As measured, Y3Al5O12 (Ia-3d) has a shear modulus of 115.7 GPa (ceramic), a Young's modulus of 282 GPa (garnet, single crystal), a Poisson's ratio of 0.25 (garnet, single crystal, average from measured elastic constants, Brillouin scattering), a C11 of 333.2 GPa (ultrasonic velocities) and a C12 of 112 GPa (single crystal, 298 K). Within vdW-DF-cx, YAG (Y3Al5O12) is found to have an isotropic shear modulus of 108 GPa, an isotropic Young's modulus of 270 GPa, an isotropic Poisson's ratio of 0.250, an elastic constant C11 of 325 GPa, an elastic constant C12 of 108 GPa and an elastic constant C13 of 108 GPa.
delafossite CoPdO2 in #166 was studied in DFT (LDA), where its isotropic shear modulus equals 97.8 GPa, its isotropic Young's modulus equals 260 GPa, its isotropic Poisson's ratio equals 0.331, its elastic constant C11 equals 369 GPa, its elastic constant C12 equals 156 GPa and its elastic constant C13 equals 177 GPa.
Experimentally, PbF2 (Fm-3m) has a shear modulus of 22.97 GPa (fluorite, 300 K, Hill average of single-crystal elastic constants, ultrasonic pulse), a Young's modulus of 60.6 GPa (β), a Poisson's ratio of 0.333 (fluorite, single crystal, 300 K, Hill average of single-crystal constants, ultrasonic pulse), a C11 of 88.8 GPa (cubic, single crystal, 300 K) and a C12 of 47.2 GPa (cubic, single crystal, 300 K). Within DFT-r2SCAN, PbF2 in Fm-3m is found to have an isotropic shear modulus of 24.7 GPa, an isotropic Young's modulus of 66.9 GPa, an isotropic Poisson's ratio of 0.356, an elastic constant C11 of 113 GPa, an elastic constant C12 of 59.2 GPa and an elastic constant C13 of 59.2 GPa.
Experiment gives KTaO3 (Pm-3m) a shear modulus of 124 GPa, a Young's modulus of 316 GPa, a Poisson's ratio of 0.27, a C11 of 393.6 GPa and a C12 of 102.7 GPa (cubic perovskite, single crystal, Brillouin scattering). Within DFT-PBE, cubic KTaO3 is found to have an isotropic shear modulus of 123 GPa, an isotropic Young's modulus of 302 GPa, an isotropic Poisson's ratio of 0.232, an elastic constant C11 of 415 GPa, an elastic constant C12 of 75.1 GPa and an elastic constant C13 of 75.1 GPa.
Measurements on CaO (Fm-3m) find a shear modulus of 74 GPa (rock salt, 273 K, Hill average of single-crystal constants, ultrasonic pulse), a Young's modulus of 181 GPa (polycrystal, 273 K), a Poisson's ratio of 0.23, a C11 of 224 GPa (lime, single crystal, 298 K) and a C12 of 57.81 GPa (rock salt, 298 K, sound velocities). Within vdW-DF3-opt2, rock-salt CaO in Fm-3m is found to have an isotropic shear modulus of 81.1 GPa, an isotropic Young's modulus of 197 GPa, an isotropic Poisson's ratio of 0.214, an elastic constant C11 of 231 GPa, an elastic constant C12 of 56.4 GPa and an elastic constant C13 of 56.4 GPa.
Within optB88-vdW, LiN3 in C2/m is found to have an isotropic shear modulus of 14.0 GPa, an isotropic Young's modulus of 37.5 GPa, an isotropic Poisson's ratio of 0.341, an elastic constant C11 of 71.5 GPa, an elastic constant C12 of 21.1 GPa and an elastic constant C13 of 15.0 GPa.
Within AM05, trippkeite (CuAs2O4) is found to have an isotropic shear modulus of 8.36 GPa, an isotropic Young's modulus of 20.7 GPa, an isotropic Poisson's ratio of 0.238, an elastic constant C11 of 9.0 GPa, an elastic constant C12 of 6.2 GPa and an elastic constant C13 of 3.8 GPa.
Within DFT-r2SCAN, Th3P4-type Hf3N4 is found to have an isotropic shear modulus of 127 GPa, an isotropic Young's modulus of 321 GPa, an isotropic Poisson's ratio of 0.266, an elastic constant C11 of 424 GPa, an elastic constant C12 of 131 GPa and an elastic constant C13 of 131 GPa.